ordered In0.75Al0.25P0.5Sb0.5 (P3m1, trigonal) / PET-OMAD-S (machine-learned potential) (remark: without LO-TO splitting) / highest zone-center phonon 401 cm⁻¹
Mg4NbPt5 (P4/mmm, tetragonal) / r2SCAN / states at the Fermi level 0.34 per eV per atom
monoclinic Ga2O3, Be_Ga–Li_i center / PBE0 / transition level above valence band (+1/0) 0.91 eV
zinc-blende MgO / HSE06 (remark: without LO-TO splitting) / highest zone-center phonon 504 cm⁻¹; vs observed: MgO (rocksalt, Fm-3m): highest zone-centre phonon 396 cm⁻¹ (single crystal, 300 K, infrared spectroscopic ellipsometry)
Ca2NiCuP2 (P-6m2, hexagonal) / r2SCAN / mean Bader basin volume (Ca) 13.2 Å³ / mean Bader basin volume (Ni) 16.6 Å³ / mean Bader basin volume (Cu) 16.1 Å³ / mean Bader basin volume (P) 24.6 Å³
I41/amd ScPO4(110) on P-3m1 BaMg2Bi2(0001) / r2SCAN+rVV10 with HSE06 band edges / valence offset (film less substrate) -5.84 eV / conduction offset (film less substrate) 0.30 eV
Mg7ZnO8 (P4/mmm) / r2SCAN / lattice constant a 4.213 Å / lattice constant c 8.429 Å
AlOsO4 (P21/c, monoclinic) / a test of r2SCAN's magnetic order (no splitting calculated) (remark: not an altermagnet) / mean altermagnetic splitting in HSE06 0.000 eV
Sr2CaIn3Bi6 (C2/m, monoclinic), shear strain of +1.5% between the [001] and [010] directions / HSE06 / density of states within about 0.4 eV of the Fermi level 0.386 states/eV per atom / energy relative to the unstrained cell 0.247 meV/atom / shear stress 0.184 GPa
MgZn2Se2Te (Cm) / HSE06 / shortest distance between two atoms 2.474 Å
Rh4AgZn5 (P4/mmm, tetragonal) / r2SCAN / states at the Fermi level 0.34 per eV per atom
Ca3ScHf2As6 (C2/m, monoclinic) / r2SCAN / nearest neighbours (Hf–As) 2.73 Å / nearest neighbours (Sc–As) 2.76 Å / nearest neighbours (Ca–As) 2.94 Å
amorphous W58Al21Zr21 / r2SCAN (remark: a learned potential made the glass) / Kubo-Greenwood resistivity at 300 K 172 μΩ cm
Fe2PSe3 (Pm) / r2SCAN / mean Bader charge (Fe) 0.60 e / mean Bader charge (P) -0.20 e / mean Bader charge (Se) -0.33 e
Er2Si2O7 (0 1 0) (C2/m, monoclinic), outermost layer Er, subsurface 2 O / r2SCAN / outer atoms move out from slab middle (Er) -0.24 Å
Ti4GaGe7 (C2), Pb substituting for Ge (site 1 of 5), 1 in 28 / PBEsol / density of states within about 0.4 eV of the Fermi level 0.303 states/eV per atom
Ca3Pd4Al7 (C2/m, monoclinic) / r2SCAN / interband ε2 (3 eV) 7.5 / interband ε2 (5 eV) 5.5
hexagonal Ti (0001) on a rock-salt NiO (100) substrate / r2SCAN+rVV10 / shortest distance across 1.96 Å
Sr2NiUO6 (P21/c), (10-1) surface, ending in half a plane of O over half a plane of O and O / r2SCAN+U / filled surface states above valence top 0.24 eV / tensile surface stress averaged over directions 0.0 N/m
Ga2AlN3 (P3m1, trigonal) / rVV10 / computed smallest direct gap 2.399 eV; vs observed: Ga2AlN3 (alloy, P63mc): band gap 4.09 eV (film, photoluminescence peak)
Sr2GaUO6 (P21/c, monoclinic) / r2SCAN+U shifted to the HSE06 gap / refractive index at 589 nm (along b) 2.01 / refractive index at 589 nm (at 15° from c) 2.01 / refractive index at 589 nm (at 21° from a) 2.02
Fe3Co2PtNi6 (Pm, monoclinic) / WC / computed band gap 0.00 eV
Ba4SeSH4 (Cmmm) / optB88-vdW (remark: doubtful) / hole mass (harmonic mean over directions) 2.325 m_e
ordered In0.25Al0.75P (P-43m, cubic), point defect V_P, at the allowed chemical potentials that minimize its formation energy / r2SCAN with HSE06 band edges / formation energy with Fermi level at valence band top (charge -3) 10.03 eV
C7H12N12O4S (P-1, triclinic) / r2SCAN + spin-orbit coupling / r2SCAN gap with the coupling 2.73 eV
LiAlO2 (I-42d, tetragonal) / r2SCAN / formation energy -2.94 eV per atom; vs observed: LiAlO2 (γ, P41212): formation enthalpy -1188.7 kJ/mol (298.15 K, solution calorimetry)
Ti6In2O (P-3m1, trigonal) / HISS / density of states within about 0.2 eV of the Fermi level 0.275 states/eV per atom
ScZr3C4 (P2/c, monoclinic) / r2SCAN / states at the Fermi level 0.29 per eV per atom
Ba7IrAu3 (Cm, monoclinic) / r2SCAN / states at the Fermi level per eV per atom of its element (Ba 5d) 0.65 / states at the Fermi level per eV per atom of its element (Ir 5d) 0.13 / states at the Fermi level per eV per atom of its element (Au 5d) 0.027
RuNi4Si5 (Cmmm) / vdW-DF2 / density of states within about 0.2 eV of the Fermi level 0.344 states/eV per atom
Ti8C4N (R-3m, rhombohedral) / r2SCAN / permittivity at 633 nm (ε1) -0.91 / permittivity at 633 nm (ε2) 15
Y2SnS (R-3m, rhombohedral) / r2SCAN / elastic constant (C11) 81.8 GPa / elastic constant (C12) 53.7 GPa / elastic constant (C13) 55.1 GPa / elastic constant (C33) 112 GPa / elastic constant (C44) 61.8 GPa / elastic constant (C14) 15.9 GPa